Compound, Space group, System, measured, Functional, Remark, Result
hexagonal La3MnFeS7, #173, 600 K, -, r2SCAN meta-GGA, -, median mean free path Λ of thermal energy carriers 22 nm; median heat-carrier speed 2.3 km/s; median phonon scattering time for heat-carrying modes 6.4 ps
orthorhombic CsErZnTe3, #63, -, -, "the study of doping limits (r2SCAN, against HSE06's band edges)", -, n-type doping limit below the conduction band minimum 0.37 eV; p-type pinning energy relative to the VBM -0.58 eV
bcc Mo(110)/cubic Ar(110) Schottky contact, -, -, -, r2SCAN+rVV10 with HSE06 band edges, this method failed a lab check: a barrier's change between two metals on one substrate, electron Schottky barrier 3.88 eV; hole Schottky barrier 6.53 eV
Au7P10I, P-31m, electrons, -, HSE06 + SOC, -, (S²σ/τ)_max at T = 300 K 5.7 ×10¹⁰ W/(m K² s); (S²σ/τ)_max at T = 600 K 17 ×10¹⁰ W/(m K² s); (S²σ/τ)_max at T = 900 K 30 ×10¹⁰ W/(m K² s)
Li4LaAg5, P4/mmm, "neutral Ag vacancy, site 2h at 0.5 0.5 0.32, Ag-rich", -, r2SCAN meta-GGA, "Another defect let the crystal relax to a form that is 5 meV per atom lower, so the crystal may be unstable, though in a metal so small a gain may come from the sampling of k-points", unrelaxed E_form 0.77 eV; total magnetic moment change ΔM 0.0 μB
tetragonal BaS3, #113, -, -, r2SCAN + SOC, -, 900 K thermoelectric power (TEP) without doping -462 μV/K
monoclinic Ag8InSn2, #12, -, -, r2SCAN meta-GGA, -, "per-atom electron population of the occupied Ag(4d) states 9.8; silver 4d band centre (filled states only, Fermi level at zero) -4.99 eV; per-atom electron population of the occupied In(5s) states 1.5; indium 5s band centre (filled states only, Fermi level at zero) -5.78 eV; per-atom electron population of the occupied In(5p) states 2.5; indium 5p band centre (filled states only, Fermi level at zero) -2.85 eV"
monoclinic SrCaCoN2, #12, -, -, r2SCAN meta-GGA, -, shear modulus 26 GPa; Young's modulus 67 GPa
monoclinic TlAuNpTe3, #11, -, -, r2SCAN+rVV10, -, calculated energy gap including spin-orbit interaction 0.00 eV
tetragonal ZrTe3, #123, -, -, r2SCAN meta-GGA, doubtful, DOS within ~0.2 eV of E_F 0.955 states/eV per atom; average Fermi velocity 4.367 10⁵ m/s
cubic InAl3P4(210), #215, "top layer In (out of InAl), then P, half a plane of Al and P, from the bulk band edges", -, r2SCAN meta-GGA, -, E_vac − E_CBM 3.14 eV
tetragonal BaSr4Au2O8, #139, "Vac_Au defect, growth conditions giving the lowest defect formation energy", -, r2SCAN with HSE06 band edges, -, formation energy at the VBM for charge state +3 2.02 eV; formation energy at the VBM for charge state +2 2.23 eV; formation energy at the VBM for charge state +1 3.50 eV; formation energy at the VBM for charge state 0 4.34 eV; formation energy at the VBM for charge state -1 5.86 eV; formation energy at the VBM for charge state -2 7.45 eV
tetragonal Sr3Fe2O5Cl2, #139, -, "Néel temperature = 590 K (by neutron diffraction, on a powder)", r2SCAN meta-GGA, -, antiferromagnetic transition temperature 550 K; magnetic transition temperature (MFA) 1160 K; Weiss temperature -1180 K; width of the magnon spectrum 128 meV; maximum spin-wave velocity 46 km/s; lowest spin-wave speed c_min 0.80 km/s
rhombohedral K4ThPu3Se8, #166, -, -, r2SCAN+rVV10, -, average Bader volume per K atom 21.5 Å³; average Bader volume per Th atom 22.3 Å³; average Bader volume per Pu atom 22.6 Å³; average Bader volume per Se atom 38.8 Å³
IrV3O9, C2/c, self-trapped electron, -, r2SCAN meta-GGA, no self-trapped carrier was found, polaron self-trapping energy 0.00 eV
rhombohedral Ru5Rh4, #166, -, -, r2SCAN+rVV10, -, bandwidth of hyperbolic dispersion 0.00 eV; C* 1; L* 89; a* (CIE 1976 L*a*b*) 0.00; b* component in CIE L*a*b* color space 0.0; plasma energy (minimum over polarisation directions) 5.47 eV
trigonal CoTaTe2, #156, -, -, r2SCAN + SOC, "The undoped crystal's own electrons and holes change the coefficient by 10 μV/K or more up to 10¹⁹ per cm³ at 600 K and up to 10²⁰ at 900 K, and the second set's often at heavier doping and lower temperature too. Those values hang on the gap, and on giving electrons and holes the same relaxation time. r2SCAN usually makes a gap too narrow. HSE06 gives these bands a gap of 0.70 eV", "a-axis electrical conductivity per relaxation time σ/τ of the undoped material at 300 K 0.0015 ×10¹⁸ per Ω m s; a-axis electrical conductivity per relaxation time σ/τ of the undoped material at 600 K 0.23 ×10¹⁸ per Ω m s; a-axis electrical conductivity per relaxation time σ/τ of the undoped material at 900 K 1.7 ×10¹⁸ per Ω m s; σ_c/τ (undoped, 300 K) 0.0015 ×10¹⁸ per Ω m s; σ_c/τ (undoped, 600 K) 0.18 ×10¹⁸ per Ω m s; σ_c/τ (undoped, 900 K) 1.0 ×10¹⁸ per Ω m s"
orthorhombic La2ZrScGe2, #71, at p = 2 GPa, -, HSE06 hybrid DFT, without LO-TO splitting, ω_max(Γ) 249 cm^-1
orthorhombic In2MoSbO8, #65, -, -, r2SCAN+U, -, energy offset ΔE to the next same-spin valence band 0.18 eV
Na2Zn(SO4)2·4H2O, P21/c, -, -, HSE06 hybrid DFT, -, calculated band gap 6.92 eV
monoclinic Na2EuO3, #15, -, -, r2SCAN meta-GGA, -, formation energy from the elements -2.10 eV/atom
SrLaAgSTe2, Cmcm, "(010) surface, 7.2 Å film", -, HSE06 hybrid DFT, -, γ_surf 0.42 J/m2
monoclinic (NH4)3Ga2(PO4)3, #15, -, -, r2SCAN meta-GGA, -, average Bader volume per N atom 15.9 Å³; average Bader volume per H atom 2.6 Å³; average Bader volume per Ga atom 7.7 Å³; average Bader volume per P atom 2.8 Å³; average Bader volume per O atom 15.6 Å³
rhombohedral CrAl5, #167, -, -, r2SCAN meta-GGA, -, shear modulus 79.5 GPa; Young's modulus 180 GPa; Poisson's ratio σ 0.13; crystallographic density D_x 3.50 g cm⁻³; K 81.7 GPa; universal elastic anisotropy (A_U) 0.07
tetragonal Ti4MoRh3, #139, -, -, r2SCAN meta-GGA, "metallic, and in good metals electrons carry most of the heat", K/G 2.59; longitudinal sound velocity 6.09 km/s; transverse elastic wave velocity v_t 3.07 km/s; average speed of sound 3.45 km/s; Debye temperature θ_D 418 K; amorphous limit of the lattice thermal conductivity 1.1 W/(m·K)
monoclinic K3Pu(BO3)2, #12, -, -, r2SCAN+U, -, B–O nearest-neighbor distance 1.38 Å; Pu–O nearest-neighbor distance 2.37 Å; K–O nearest-neighbor distance 2.68 Å
tetragonal InGa8, #139, -, -, r2SCAN meta-GGA, elastically unstable, elastic constant C11 70.2 GPa; elastic constant C12 41.6 GPa; elastic constant C13 56.1 GPa; elastic constant C33 45.3 GPa; elastic constant C44 -5.0 GPa; elastic constant C66 13.5 GPa
rhombohedral CaSc2TiO6, #146, mobile holes (h⁺), -, r2SCAN + SOC, -, (S²σ/τ)_max at T = 300 K 22 ×10¹⁰ W/(m K² s); (S²σ/τ)_max at T = 600 K 28 ×10¹⁰ W/(m K² s); (S²σ/τ)_max at T = 900 K 28 ×10¹⁰ W/(m K² s)
monoclinic La3Rh4Al2, #12, -, -, r2SCAN meta-GGA, -, Rh–Al nearest-neighbor distance 2.51 Å; La–Rh nearest-neighbor distance 2.82 Å
tetragonal ZrTaVO6, #102, -, -, r2SCAN+U, -, formation energy from the elements -3.22 eV/atom
Ba6SnNb4O18, R-3m, "O vacancy, site 18h at 0.16 0.84 0.53", -, r2SCAN with HSE06 band edges, further charges may be stable, zero-phonon line (ZPL) for hole capture at q = +1 3.55 eV; Franck–Condon relaxation energy on hole trapping by the +1 charge state 1.09 eV; mean phonon energy of the q → q + 1 hole-capture transition with q = +1 65 meV; lower limit of the Huang-Rhys parameter for hole capture at q = +1 16.8; peak emission energy E_em for hole capture at charge +1 (if radiative) 2.47 eV
HoMo3B7, Pnma, -, -, r2SCAN meta-GGA, -, formation energy from the elements -0.60 eV/atom